Computed values

ErAgPb (P-62m)
functional: r²SCAN
shear modulus: 35.6 GPa
Young's modulus: 92.4 GPa
Poisson ratio: 0.30
density: 11.1 g/cm³
hydrostatic bulk modulus: 75.7 GPa
universal anisotropy index: 0.25

CaMg2Au2In2 (#166)
functional: r²SCAN
shear modulus: 25.6 GPa
Young's modulus: 66.2 GPa
Poisson ratio: 0.29
density: 7.44 g/cm³
hydrostatic bulk modulus: 42.6 GPa
universal anisotropy index: 1.2

Ti6N5 (#12)
functional: r²SCAN
shear modulus: 161 GPa
Young's modulus: 397 GPa

CsBa(CO3)F (#187)
functional: r²SCAN
shear modulus: 16.9 GPa
Young's modulus: 44.5 GPa
Poisson ratio: 0.32
density: 4.18 g/cm³
hydrostatic bulk modulus: 41.1 GPa
universal anisotropy index: 0.68

PbCdTeO6 (#150)
functional: r²SCAN
shear modulus: 48 GPa
Young's modulus: 127 GPa

MgZnPdO4 (#74)
functional: r²SCAN
shear modulus: 66.8 GPa
Young's modulus: 176 GPa
Poisson ratio: 0.32
density: 5.71 g/cm³
hydrostatic bulk modulus: 159 GPa
universal anisotropy index: 0.40

Ba2CuGaS4 (P21/m)
functional: r²SCAN
shear modulus: 28.8 GPa
Young's modulus: 73.7 GPa
Poisson ratio: 0.28
density: 4.57 g/cm³
hydrostatic bulk modulus: 54.4 GPa
universal anisotropy index: 0.61

CuAgSn (#216)
functional: r²SCAN
shear modulus: 23.8 GPa
Young's modulus: 65.5 GPa
Poisson ratio: 0.38
density: 8.39 g/cm³
hydrostatic bulk modulus: 87.9 GPa
universal anisotropy index: 0.03

C40 TaSi2 (P6222)
functional: r²SCAN
shear modulus: 157 GPa
Young's modulus: 371 GPa
experiment: shear modulus = 151 GPa (295 K, resonant ultrasound spectroscopy), Young's modulus = 359 GPa (295 K, resonant ultrasound spectroscopy)

Ti4AuGaC2 (#187)
functional: r²SCAN
shear modulus: 90.6 GPa
Young's modulus: 229 GPa
Poisson ratio: 0.26
density: 7.29 g/cm³
hydrostatic bulk modulus: 160 GPa
universal anisotropy index: 0.20

rutile NiF2
functional: r²SCAN+U
shear modulus: 44.0 GPa
Young's modulus: 118 GPa
Poisson ratio: 0.34
density: 4.80 g/cm³
hydrostatic bulk modulus: 123 GPa
universal anisotropy index: 2.4
experiment: shear modulus = 45.2 GPa (single crystal, Voigt-Reuss-Hill average of measured single-crystal constants), Poisson's ratio = 0.331 (rutile, 300 K, Hill average from single-crystal elastic constants, ultrasonic pulse), density = 4.72 g/cm³ (pycnometry in benzene), bulk modulus = 120.7 GPa (adiabatic)

Ca5As4P4 (C2/m)
functional: r²SCAN
shear modulus: 37.5 GPa
Young's modulus: 90.4 GPa
Poisson ratio: 0.21
density: 3.34 g/cm³
hydrostatic bulk modulus: 51.2 GPa
universal anisotropy index: 0.28

Sr2Hf7O16 (#148)
functional: r²SCAN
shear modulus: 98 GPa
Young's modulus: 252 GPa

Al2SiS (#122)
functional: r²SCAN
shear modulus: 38 GPa
Young's modulus: 98 GPa

Rh6Ga5 (I4/mmm)
functional: r²SCAN
shear modulus: 85 GPa
Young's modulus: 224 GPa

Ba4SnS5 (#87)
functional: r²SCAN+rVV10
shear modulus: 25 GPa
Young's modulus: 65 GPa

LaMgZnNbN4 (P31)
functional: r²SCAN
shear modulus: 57 GPa
Young's modulus: 141 GPa

Y8Ag2Ga (#12)
functional: r²SCAN
shear modulus: 25.8 GPa
Young's modulus: 66.7 GPa
Poisson ratio: 0.29
density: 5.38 g/cm³
hydrostatic bulk modulus: 53.1 GPa
universal anisotropy index: 0.64

Y4Se7 (#111)
functional: r²SCAN
shear modulus: 40.8 GPa
Young's modulus: 104 GPa
Poisson ratio: 0.27
density: 5.68 g/cm³
hydrostatic bulk modulus: 75.8 GPa
universal anisotropy index: 0.04

NbW (#227)
functional: r²SCAN
shear modulus: 76.1 GPa
Young's modulus: 207 GPa
Poisson ratio: 0.36
density: 13.7 g/cm³
hydrostatic bulk modulus: 245 GPa
universal anisotropy index: 0.55

TiTaMnRu (#99)
functional: r²SCAN
shear modulus: 120 GPa
Young's modulus: 309 GPa
Poisson ratio: 0.28
density: 11.1 g/cm³
hydrostatic bulk modulus: 237 GPa
universal anisotropy index: 0.49

BaTi(PO4)2 (#12)
functional: r²SCAN
shear modulus: 46 GPa
Young's modulus: 113 GPa

Sc4NiPt2Ag (#166)
functional: r²SCAN
shear modulus: 41.0 GPa
Young's modulus: 111 GPa
Poisson ratio: 0.35
density: 8.65 g/cm³
hydrostatic bulk modulus: 125 GPa
universal anisotropy index: 0.16

BaAgAsS3 (P213)
functional: r²SCAN
shear modulus: 6 GPa
Young's modulus: 15 GPa